Calculated properties

crystal  space group  case  theory  remark  result  lab value
RuHfCa₂O₆  P2₁/c  -  r2SCAN meta-GGA  -  μ0M 0.19 T; P(EF) -100 %  -
GaLi₃SiO₅  Pna2₁  at 600 K  r2SCAN meta-GGA  -  third- to second-order force ratio F3/F2 in percent at classical thermal displacements 23; four-phonon percentage of the total scattering rate of heat-carrying phonons 8; coherences' conductivity κC as a percentage of total lattice thermal conductivity 14  -
cuprous thiocyanate  P6₃mc  F_S center  r²SCAN with HSE06 band edges  further charges may be stable  ZPL energy for electron capture by the 0 charge state 1.98 eV; dFC (electron capture, initial charge state 0) 0.49 eV; ⟨ħω⟩ (e⁻ capture, initial q = 0) 54 meV; classical barrier for nonradiative electron capture in the 0 charge state 1.14 eV; photoluminescence peak energy for radiative recombination of a conduction-band electron with the defect in charge state 0 1.49 eV; luminescence band width at 300 K for capture of an electron by the defect with charge 0 0.43 eV  -
FePtO4  I41md  -  r²SCAN+U  -  average Fe Bader charge 1.97 e; average Pt Bader charge 1.86 e; average O Bader charge -0.96 e  -
Ga₂Mn₂Se₅  P-3m1  -  r²SCAN+rVV10  -  ΔE_hull 19 meV per atom; crystal binding energy relative to isolated atoms 3.73 eV/atom; crystallographic density Dx 5.20 g/cc  -
Cs₃HSe₂O₈  C2/m  -  r²SCAN shifted to the HSE06 gap  -  direct absorption onset at α = 1 μm⁻¹ 6.78 eV; calculated blueshift of the absorption onset from the bandgap 0.71 eV; direct absorption onset at α = 10 μm⁻¹ 7.19 eV; coefficient of direct absorption for 589 nm light 0.00 per μm; maximum theoretical PV efficiency for a 0.5-micrometer-thick absorber (direct absorption only) 0.0 %  -
RhNiHfMg  F-43m  -  r2SCAN meta-GGA  metallic, and in good metals electrons carry most of the heat  K/G 4.90; longitudinal acoustic velocity 4.44 km s⁻¹; transverse sound velocity 1.78 km s⁻¹; mean sound speed 2.01 km s⁻¹; Debye temperature 241 K; κ_min 0.72 W m-1 K-1  -
Zn₂AuCu  I4/mmm  -  r2SCAN meta-GGA  -  resistivity–mean free path product along the worst axis 8.27 ×10⁻¹⁶ Ω m²  -
ZnBaSi  P6₃/mmc  -  MACE-MPA-0 (machine-learned potential)  -  average volume per atom 27.4 Å³/atom  volume = 26.90 Å³/atom (diffraction)
AlGaBeSe₄  I-4  -  r²SCAN shifted to the HSE06 gap  -  zero-frequency electronic refractive index 2.46; electronic part of the relative permittivity (εel) 6.04; index of refraction n for 589 nm light 2.60; zero-frequency electronic birefringence Δn(0) 0.036; birefringence at 589 nm 0.043; V-number 13  -
CaAg3Zn8  P3m1  -  r2SCAN meta-GGA  -  width of the energy range where the principal components of Re ε differ in sign 0.00 eV; interband ε2 averaged over 800–2500 nm 69  -
a-Zr–Ta–O (20.5 at.% Zr, 11 at.% Ta and 68.5 at.% O)  -  -  r²SCAN+rVV10  a learned potential made the glass; this method failed its lab check; its conductivities tend to be low  Allen-Feldman thermal conductivity at 300 K 0.895 W m-1 K-1; thermal diffusivity (300 K) 0.365 mm²/s  -
C₂₆H₂₂N₂O₁₀S₂  P-1  -  r²SCAN+rVV10  -  electron effective mass in a direction tilted 6 degrees from the a axis 13 m_0; effective electron mass at 7° to the b* axis 49 m_0  -
diantimony triselenide  C2/m  conduction electrons  HSE06 + spin-orbit coupling  -  S at carrier concentration 1e+18 cm⁻³ and T = 300 K -368 μV K⁻¹; S at carrier concentration 1e+19 cm⁻³ and T = 300 K -198 μV K⁻¹; S at carrier concentration 1e+20 cm⁻³ and T = 300 K -108 μV K⁻¹; S at carrier concentration 1e+21 cm⁻³ and T = 300 K -19 μV K⁻¹  -
Ga₄NAs₂Sb  I-4  -  DFT-LDA  -  elastic stiffness constant C44 58.93 GPa; Voigt-Reuss-Hill Poisson ratio ν_VRH 0.268; theoretical Vickers hardness (Hv, empirical model) 6.969 GPa; longitudinal acoustic velocity (polycrystalline average) 4.991 km s⁻¹; polycrystalline transverse sound velocity 2.811 km s⁻¹; elastic Debye temperature θD 342.7 K  -
Au₅Sc  P-62m  -  r2SCAN meta-GGA  -  intraband plasma frequency 5.51 eV; √⟨v_F²⟩ 5.95 ×10⁵ m/s; ρ0λ product 12.2 ×10⁻¹⁶ Ω m²; ħω_p,min 4.80 eV; largest intraband plasma frequency 6.72 eV; product of resistivity and electron mean free path along the most favourable axis 9.42 ×10⁻¹⁶ Ω m²  -